Within r2SCAN+U, lithium cobalt oxide (Li₄Co₃O₇) in P1 is found to have a volume of 8.1 Å³ per atom.
Within DFT (r2SCAN), sodium vanadium nitride (NaVN₂) in I4̄2d is found to have a volume of 13.4 Å³ per atom.
LiSi₂N₃ in Cmc2₁ was studied in hybrid DFT (HSE06), where its volume equals 9.7 Å³ per atom.
Within r2SCAN+rVV10, barium thorium nitride (Ba₂ThN₂) in P3̄m1 is found to have a volume of 25.9 Å³ per atom.
SnSi3 in P3m1 (+1% biaxial strain in the (0001) plane) was studied in LAK, where its volume equals 24.6 Å³ per atom.
Within CHGNet 0.3.0 (machine-learned potential), NiAs-type PtSn in P6₃/mmc (remark: doubtful: it relaxed to a cell whose proportions differ from the given one's by over 8%) is found to have a volume of 20.7 Å³ per atom. Measurements on it find a volume of 19.78 Å³/atom (diffraction).
Within DFT-PBE, BaLa2NiO5 in I4/mcm is found to have a volume of 15.5 Å³ per atom.
Within DFT (r2SCAN), intermetallic Nb₃Pd in Pm3̄n is found to have a volume of 17.3 Å³ per atom.